tetragonal Zr2LuSi2 (P4/mbm, tetragonal) | r2SCAN meta-GGA | maximum local magnetic moment: 0.09 μ_B | J_s: 0.07 T | absolute spin polarisation at the Fermi level: 20 % | min(E_non-FM) − E_FM: 1.9 meV per magnetic atom
rhombohedral Mn3Na3Ge2Te8 (R-3m, rhombohedral) | r2SCAN meta-GGA (remark: the magnetic order is undecided) | maximum local magnetic moment: 4.40 μ_B | J_s: 0.00 T | absolute spin polarisation at the Fermi level: 0.0 % | min(E_non-FM) − E_FM: -3 meV per magnetic atom
KEuTa2O6 (Fm-3m) | r2SCAN meta-GGA | maximum local magnetic moment: 6.82 μ_B | J_s: 0.64 T | absolute spin polarisation at the Fermi level: 11 % | min(E_non-FM) − E_FM: 1 meV per magnetic atom
tetragonal Mn2BaAs2 (I4/mmm, tetragonal) | r2SCAN+rVV10 | maximum local magnetic moment: 3.90 μ_B | J_s: 0.00 T | min(E_non-FM) − E_FM: -450.6 meV per magnetic atom; vs measured: ordered moment = 3.88 μB (tetragonal ThCr2Si2-type, for Mn, 10 K, neutron powder diffraction)
tetragonal V2CoO6 (I4/mmm, tetragonal) | r2SCAN+U | maximum local magnetic moment: 2.49 μ_B | J_s: 0.00 T | min(E_non-FM) − E_FM: -14 meV per magnetic atom; vs measured: V2CoO6 (C2/m): ordered moment = 4.77 μB (for Co, 4 K, neutron powder diffraction); V2CoO6 (P-1): saturation moment per atom = 0.3556 μB (single crystal, in a saturating field, magnetisation)
perovskite Ni3MgC | r2SCAN meta-GGA (remark: the magnetic order is undecided) | maximum local magnetic moment: 0.16 μ_B | J_s: 0.12 T | absolute spin polarisation at the Fermi level: 65 % | min(E_non-FM) − E_FM: 1 meV per magnetic atom
Cs2NaFeF6 (Fm-3m) | r2SCAN meta-GGA | maximum local magnetic moment: 4.04 μ_B | J_s: 0.00 T | min(E_non-FM) − E_FM: -1 meV per magnetic atom
hexagonal Os3Sc2Si (P6_3/mmc, hexagonal) | r2SCAN meta-GGA (remark: the magnetic order is undecided) | maximum local magnetic moment: 0.47 μ_B | J_s: 0.18 T | absolute spin polarisation at the Fermi level: 26 % | min(E_non-FM) − E_FM: 3 meV per magnetic atom
cubic RuGdCaH6 (F-43m, cubic) | r2SCAN meta-GGA | maximum local magnetic moment: 6.96 μ_B | J_s: 0.92 T | absolute spin polarisation at the Fermi level: 1 % | min(E_non-FM) − E_FM: 9 meV per magnetic atom
rhombohedral CoBeF6 (R-3, rhombohedral) | r2SCAN meta-GGA | maximum local magnetic moment: 0.78 μ_B | J_s: 0.00 T | min(E_non-FM) − E_FM: -2 meV per magnetic atom
monoclinic Mn4Na3O8 (C2/m, monoclinic) | GGA-PBE | maximum local magnetic moment: 3.09 μ_B | J_s: 0.07 T | min(E_non-FM) − E_FM: -129.8 meV per magnetic atom
orthorhombic Fe3O2Br5 (Cmcm, orthorhombic) | r2SCAN+U+rVV10 | maximum local magnetic moment: 3.49 μ_B | J_s: 0.00 T | min(E_non-FM) − E_FM: -274.3 meV per magnetic atom
A15 Cr3Ge | r2SCAN meta-GGA | maximum local magnetic moment: 2.05 μ_B | J_s: 0.00 T | absolute spin polarisation at the Fermi level: 0.0 % | min(E_non-FM) − E_FM: -74 meV per magnetic atom
orthorhombic Al6Fe6Nb (Immm, orthorhombic) | r2SCAN meta-GGA | maximum local magnetic moment: 2.20 μ_B | J_s: 0.81 T | absolute spin polarisation at the Fermi level: 10 % | min(E_non-FM) − E_FM: 6.2 meV per magnetic atom
rhombohedral MnCs3Cl4 (R-3m, rhombohedral) | r2SCAN+U | maximum local magnetic moment: 4.46 μ_B | J_s: 0.00 T | min(E_non-FM) − E_FM: -67 meV per magnetic atom
UPtSn (F-43m) | r2SCAN meta-GGA | maximum local magnetic moment: 2.02 μ_B | J_s: 0.00 T | absolute spin polarisation at the Fermi level: 0.0 % | min(E_non-FM) − E_FM: -39 meV per magnetic atom